Calculated properties

RS-DDH run on CaMnF6 (space group R-3m, No. 166) finished: net spin moment = 0.38 μB per atom
r2SCAN+U run on CuCo2O4H (space group R-3m, No. 166) finished: net spin moment = 0.00 μB per atom
BLYP run on Ba2CrNbO6 (space group Fm-3m, No. 225) (remark: not the ground state) finished: net spin moment = 0.30 μB per atom
r2SCAN+U run on FeTiNbO6 (space group P4_2nm, No. 102) finished: net spin moment = 0.00 μB per atom
GGA-PBEsol run on ilmenite NiTiO3 (space group R-3), +2% uniaxial strain along [0001] finished: net spin moment = 0.40 μB per atom [measured: unstrained NiTiO3 (R-3): saturation moment per atom = 0.446 μB (in a saturating field, 1.5 K, pulsed-field magnetisation)]
r²SCAN run on IrGa2 (space group Fm-3m, No. 225) finished: net spin moment = 0.00 μB per atom
r²SCAN run on CaDyTiNbO4N2 (space group Pm, No. 6) (remark: 4f moments left out) finished: net spin moment = 0.00 μB per atom
GGA-PBEsol run on AuMnO2 (space group C2/m, No. 12) (remark: not the ground state) finished: net spin moment = 0.99 μB per atom
r2SCAN+rVV10 run on Ti2InO (space group P6_3/mmc, No. 194) finished: net spin moment = 0.00 μB per atom
r²SCAN run on LiSr3PaN4 (space group Pnna, No. 52) finished: net spin moment = 0.00 μB per atom
r2SCAN+rVV10 run on C12H20MnN6O8S2 (space group C2/m, No. 12) finished: net spin moment = 0.10 μB per atom
r2SCAN+rVV10 run on CeYO2Br2 (space group P4mm, No. 99) finished: net spin moment = 0.00 μB per atom
r²SCAN run on Ca3GeO (space group Pnma, No. 62) finished: net spin moment = 0.00 μB per atom
r2SCAN+rVV10 run on In2NpBr8 (space group C2/m, No. 12) finished: net spin moment = 0.27 μB per atom
r²SCAN run on Al3O4(OH) (space group C2, No. 5) finished: net spin moment = 0.00 μB per atom
r²SCAN run on Ba4NiAgO8 (space group Cmmm) finished: net spin moment = 0.05 μB per atom
r²SCAN run on CuV2Te2O10 (space group P-1) finished: net spin moment = 0.00 μB per atom
r²SCAN run on NaMoN2 (space group Pbca) (remark: the magnetic order is undecided) finished: net spin moment = 0.00 μB per atom
r2SCAN+rVV10 run on NiSb2Se4 (space group C2/m, No. 12) finished: net spin moment = 0.00 μB per atom
r2SCAN+U run on MnPtSnO6 (space group P4_2nm, No. 102) finished: net spin moment = 0.00 μB per atom
r²SCAN run on VFeCoRh (space group I-4m2, No. 119) finished: net spin moment = 0.83 μB per atom
BEEF-vdW run on Fe3Ge (space group Fm-3m), +2.4% uniaxial strain along [111] finished: net spin moment = 1.52 μB per atom [measured: unstrained Fe3Ge (Fm-3m): saturation moment per atom = 1.323 μB (saturation magnetisation)]
GGA-PBEsol run on Mn2CoNi3 (space group Cmmm, No. 65) finished: net spin moment = 1.35 μB per atom
r2SCAN+U+rVV10 run on CuN4O10 (space group P2_1/m, No. 11) finished: net spin moment = 0.00 μB per atom
r2SCAN+rVV10 run on Cr3Si (space group Fm-3m, No. 225) (remark: doubtful) finished: net spin moment = 0.50 μB per atom
HSE run on BP (space group P63mc) finished: net spin moment = 0.00 μB per atom
r2SCAN+rVV10 run on ScAs3Se6 (space group Cm, No. 8) finished: net spin moment = 0.00 μB per atom
r²SCAN run on Ca2PdGa3 (space group Cm, No. 8) finished: net spin moment = 0.00 μB per atom
r²SCAN run on Co5PdSe8 (space group F-43m, No. 216) finished: net spin moment = 0.08 μB per atom
r²SCAN run on Pd3Pt7Cu2 (space group P2/m, No. 10) finished: net spin moment = 0.00 μB per atom
HSE run on VSe (space group P6_3/mmc, No. 194), uniaxial strain ∥ [1-100]: +2.4% (remark: not the ground state) finished: net spin moment = 1.50 μB per atom
GGA-PBEsol run on MnNb2O6 (space group P4_2/mnm, No. 136), in the CuNb2O6 lattice finished: net spin moment = 0.56 μB per atom